β-cristobalite SiO2 (space group Fd-3m, No. 227) / DFT-HSE06 / elastic modulus E at the HSE06 level: 154 GPa / HSE06 shear modulus G: 58 GPa / modulus of volume elasticity: 159 GPa [experiment: SiO2 (amorphous, fused silica): Young's modulus = 72 GPa (298 K); SiO2 (amorphous, glass): shear modulus = 31 GPa; SiO2 (rutile-type (stishovite), P42/mnm): bulk modulus = 309.9 GPa (300 K, X-ray diffraction in diamond anvil cell)]